First-principles data

r2SCAN+rVV10 predicts that amorphous Zn60Sn40 oxide (remark: a learned potential made the glass) has a density of 6.18 g/cm³.
r2SCAN+U gives GaCrGeO₆ in P4₂nm, #102 a plasma frequency of 0.44 eV, a rms Fermi velocity of 1.22 ×10⁵ m/s, a resistivity times mean free path of 319 ×10⁻¹⁶ Ω m², a lowest plasma frequency of 0.44 eV, a highest plasma frequency of 0.45 eV and a resistivity times mean free path along best axis of 290 ×10⁻¹⁶ Ω m².
DFT (PBEsol) gives Ru replacing Ni (Ru_Ni) in NiWO₄ in P2/c, #13 (1 in every 4 substituted) (remark: not the ground state) a net spin moment of the cell of 6 μB and a largest spin moment on one atom of 1.454 μB.
r2SCAN+rVV10 predicts that Na₃AcNp₂Te₆ in C2/m, #12 has a field gradient Vzz (Ac) of 5.45 ×10²¹ V/m² and a field gradient's asymmetry (Ac) of 0.22.
rVV10 predicts that ZrPt₂Se₃Te₃ in P3m1, #156 has a formation energy of -0.50 eV per atom.
DFT (r2SCAN) gives K₂LiAlP₂ in Ibam, #72 (for T = 300 K) a lattice thermal conductivity of 4.0 W/(m K), an isotopically pure lattice thermal conductivity of 4.1 W/(m K), a lattice thermal conductivity in 100 nm grains of 3.0 W/(m K), a lattice thermal diffusivity of 2.5 mm²/s, an isochoric heat capacity of 1.62 MJ/(m³ K) and a heat capacity weighted anharmonic linewidth percent of frequency of 1.5.
r2SCAN + spin-orbit coupling predicts that Li₃SmBi₂ in P-3m1, #164 (remark: The undoped crystal's own electrons and holes change the coefficient by 10 μV/K or more up to 10²⁰ per cm³ at 300 K, up to 10²⁰ at 600 K and up to 10²⁰ at 900 K, and the second set's often at heavier doping and lower temperature too. Those values, of which some even have their sign reversed, hang on the overlap, and on giving electrons and holes the same relaxation time. r2SCAN can close a real gap. In the DFT code and without spin-orbit coupling, HSE06 gives these bands no gap) has a undoped Seebeck coefficient (a, 300 K) of -22 μV/K, a undoped Seebeck coefficient (a, 600 K) of -38 μV/K, a undoped Seebeck coefficient (a, 900 K) of -44 μV/K, a undoped Seebeck coefficient (c, 300 K) of 3 μV/K, a undoped Seebeck coefficient (c, 600 K) of 12 μV/K and a undoped Seebeck coefficient (c, 900 K) of 27 μV/K.
DFT (r2SCAN) gives K₂Ag₂TeO₆ in C2/m, #12 an energy above hull of 19 meV/atom, a cohesive energy of 3.46 eV/atom, a density of 4.94 g/cm³ and a formation energy with spin-orbit coupling of -1.023 eV/atom.
r2SCAN+rVV10 gives Eu₂PBr in R-3m, #166 a net magnetic moment of 3.50 μB per atom.
DFT (r2SCAN) predicts that Sn₃O₄ in Pbam, #55 (for T = 600 K) has a median speed (heat carriers along the worst direction) of 1.3 km/s and a median lifetime (heat carriers along the worst direction) of 10 ps.
hybrid DFT (HSE06) gives BaCaYSbO₆ in F-43m, #216 a calculated band gap of 5.29 eV.
r2SCAN+rVV10 predicts that C18H26F12HgN2P2S2 in P-1 has a nearest neighbours (H–C) of 1.08 Å, a nearest neighbours (C–C) of 1.38 Å, a nearest neighbours (N–C) of 1.49 Å, a nearest neighbours (P–F) of 1.61 Å, a nearest neighbours (C–S) of 1.77 Å and a nearest neighbours (Hg–S) of 2.35 Å.
DFT (r2SCAN) predicts that Mo₃As in P4/nmm, #129 has a density of 9.54 g/cm³, an energy above competing phases of 141 meV/atom, a cohesive energy of 4.98 eV/atom and a states at Fermi level of 0.59 per eV per atom.
OFR2 predicts that Zr₄Rh₄SbAs₃ in P-43m, #215 (-2.25% strain along [001], no Poisson relaxation) has a hole mass (harmonic mean over directions) of 0.373 m_e.
r2SCAN+rVV10 gives La₂GaTe in Cmcm, #63 a formation energy of -1.25 eV per atom.
r2SCAN+D3(BJ)-ATM+SOC gives CsCaP in P4/nmm (at 2 GPa) a calculated smallest direct gap of 1.967 eV.
When K2LiVO4 (C2/m) is measured, the volume is 15.24 Å³/atom (diffraction). DFT (r2SCAN) gives K₂LiVO₄ in C2/m, #12 a volume of 15.0 Å³ per atom.
DFT (r2SCAN) gives Sr₂P₂S₆(0 1 1) surface in P2₁/c, #14 (outermost layer SrS, subsurface 2 S) a calculated gap at face of 3.55 eV.
r2SCAN with HSE06 band edges gives Ta replacing Ti (Ta_Ti) in BaTiF₆ in R-3m, #166 (defect formation energy minimized over growth conditions) (remark: further charges may be stable; Its formation energy is below zero at every Fermi level, so either the crystal takes up this defect in bulk, or a competing phase that would limit it isn't listed) a formation energy with Fermi level at valence band top (charge +1) of -5.26 eV.
DFT (r2SCAN) gives AuSnIrS₃ in Cmcm, #63 a states at the Fermi level of 0.30 per eV per atom.
DFT (r2SCAN) gives Cu₂Si₂As₃P in C2, #5 a field gradient Vzz (P) of 4.66 ×10²¹ V/m² and a field gradient's asymmetry (P) of 0.80.
r2SCAN+U gives Rb2AgFeF6 in Fm-3m an energy above hull of 0.0 meV/atom and a density of 4.58 g/cm³.
DFT (r2SCAN) gives Ta₂V₂CN₃ in Pm, #6 a mean distance from the V site to its 6 nearest neighbours of 2.139 Å.
r2SCAN+U predicts that CoGaAlO₄ in P4₁22, #91 (for T = 600 K) has a lattice thermal conductivity (a) of 8.4 W/(m K), a lattice thermal conductivity (b) of 8.4 W/(m K) and a lattice thermal conductivity (c) of 9.3 W/(m K).
hybrid DFT (HSE06) predicts that a missing N atom (V_N) in C₄H₇ClN₂Na₂O₄S in Imma, #74 has a transition level above valence band (+1/0) of 1.31 eV, a transition level below conduction band (+1/0) of 2.54 eV, a transition level above valence band (0/-1) of 2.83 eV and a transition level below conduction band (0/-1) of 1.02 eV.
r2SCAN+U predicts that Ca₂NiCoSi₄O₁₂ in C2, #5 has a net magnetic moment of 0.00 μB per atom.
r2SCAN+rVV10 gives BaSc₂Se₄ in Pnma, #62 an electrons per atom (filled shells, Ba 5p) of 6.0, a band centre from the valence band top (filled shells, Ba 5p) of -12.56 eV, an electrons per atom (filled shells, Sc 3d) of 1.6, an electrons per atom (filled shells, Se 4p) of 4.9 and a band centre from the valence band top (filled shells, Se 4p) of -2.15 eV.
DFT (r2SCAN) gives Ca₆Si₂O in P2₁/c, #14 a shear modulus of 31 GPa and a Young's modulus of 72 GPa.
r2SCAN+U predicts that LiNbO3-type MnSnO₃ has a mean Bader charge (Mn) of 1.52 e, a mean Bader charge (Sn) of 2.57 e and a mean Bader charge (O) of -1.36 e.
r2SCAN+U predicts that Sr₈Ti₅Re₃O₂₄ in P-1, #2 has a magnetisation with spins free to turn of 0.02 T and a net moment per magnetic atom with spins free to turn of 0.27 μB.
r2SCAN+rVV10 gives RbYGeSe₃ in P2₁/m, #11 an electrons per atom (filled shells, Se 4p) of 4.7 and a band centre from the valence band top (filled shells, Se 4p) of -2.18 eV.
DFT (r2SCAN) gives Mo₅W in P4/mmm, #123 a volume of 15.7 Å³ per atom.